Calculated properties

DFT (r2SCAN) gives Fe3Co (space group C2/m) a V/N of 11.5 Å³/atom.
rigid-ion Morse (force field) gives rutile SnO2 (space group P42/mnm) (-2% uniaxial strain along [001]) a V/N of 11.9 Å³/atom. In the lab, unstrained SnO2 (P42/mnm) shows a volume of 11.97 Å³/atom (diffraction).
DFT (r2SCAN) predicts that filled skutterudite UFe4P12 has a V/N of 13.7 Å³/atom.
r2SCAN+rVV10 predicts that monoclinic Sn3MoO6 (space group P21/c, no. 14) has a V/N of 15.1 Å³/atom.
DFT (r2SCAN) predicts that monoclinic Sr2MnO3 (space group C2/c, no. 15) (-1% biaxial strain in the (001) plane) (remark: not the ground state) has a V/N of 15.5 Å³/atom.
r2SCAN+SOC predicts that orthorhombic Ba6NaCd2In3 (space group Immm, no. 71) has a V/N of 39.3 Å³/atom.
DFT-PBEsol predicts that orthorhombic Pd3Cu3Ga2 (space group Pmmm, no. 47) has a V/N of 13.2 Å³/atom.
SevenNet-0 (machine-learned potential) gives tetragonal Y2Ni4AlGe3 (space group P-4m2, no. 115) (+3% uniaxial strain along [100]) a V/N of 16.1 Å³/atom.
r2SCAN+rVV10 gives orthorhombic NaH2SeI (space group Pmma, no. 51) a V/N of 24.6 Å³/atom.
DFT-PBEsol gives 2H delafossite CuGaO2 a V/N of 10.9 Å³/atom. When CuGaO2 (R-3m) is measured, the volume is 11.32 Å³/atom (diffraction).
r2SCAN+U predicts that monoclinic CaLaMnNbO6 (space group Pc, no. 7) has a V/N of 12.8 Å³/atom.
DFT (r2SCAN) predicts that Sr4Ta2O9 (space group Pbcn) has a V/N of 15.3 Å³/atom.
rev-vdW-DF2 gives rhombohedral HfTaC2 (space group R-3m, no. 166) a V/N of 11.6 Å³/atom.
r2SCAN+rVV10 gives Hg2BeTe3 (space group Cmc21) a V/N of 29.8 Å³/atom.
DFT (r2SCAN) gives rhombohedral AuScS2 (space group R-3m, no. 166) a V/N of 22.8 Å³/atom.
hybrid DFT (HSE06) predicts that MgTa2O6 (space group P42/mnm) (-3% uniaxial strain along [110]) has a V/N of 11.1 Å³/atom. In experiments on unstrained MgTa2O6 (P42/mnm), the volume is 11.38 Å³/atom (diffraction).
r2SCAN+rVV10 predicts that tetragonal Sc4Se5 (space group I4/m, no. 87) has a V/N of 21.9 Å³/atom.
SevenNet-l3i5 (machine-learned potential) predicts that ZrNbCoSi2 (space group I-4m2) has a V/N of 15.9 Å³/atom.
LAK predicts that gamma-Si3N4 (+1.6% uniaxial strain along [001]) has a V/N of 8.3 Å³/atom. When unstrained Si3N4 (P63/m) is measured, the volume is 10.39 Å³/atom (200 K, diffraction).
DFT (r2SCAN) predicts that cubic Sc12Co6Sn (space group Im-3, no. 204) has a V/N of 19.1 Å³/atom.
DFT (r2SCAN) predicts that orthorhombic RbAuTl4 (space group Pmma, no. 51) has a V/N of 31.5 Å³/atom.
DFT (r2SCAN) gives Th5AsS4 (space group Immm) a V/N of 24.2 Å³/atom.
DFT (r2SCAN) gives InTlF6 (space group R-3) (remark: doubtful: it relaxed to a cell whose proportions differ from the given one's by over 8%) a V/N of 15.0 Å³/atom.
r2SCAN+rVV10 predicts that monoclinic K6HBr5 (space group C2/m, no. 12) has a V/N of 33.3 Å³/atom.
DFT-PBEsol gives AgHg2BS4 (space group Pmn21) a V/N of 20.2 Å³/atom.
DFT (r2SCAN) predicts that hexagonal MnRu3 (space group P63/mmc, no. 194) has a V/N of 13.5 Å³/atom.
DFT (r2SCAN) gives CrPt2Cu (space group P4/mmm) a V/N of 14.0 Å³/atom.
DFT (r2SCAN) predicts that rhombohedral EuUO4 (space group R-3m, no. 166) has a V/N of 13.3 Å³/atom.
rMS-RPBEl gives PtAuCuZn (space group Pmmm) a V/N of 14.2 Å³/atom.
DFT (LDA) predicts that NaIn3P2Se2 (space group P-4m2) has a V/N of 26.8 Å³/atom.
DFT (r2SCAN) predicts that rhombohedral ordered Rb0.75K0.25BaTiNbO6 (space group R3m, no. 160) has a V/N of 13.3 Å³/atom.
DFT-PBEsol predicts that orthorhombic Ag7Al (space group Pmmm, no. 47) has a V/N of 16.5 Å³/atom.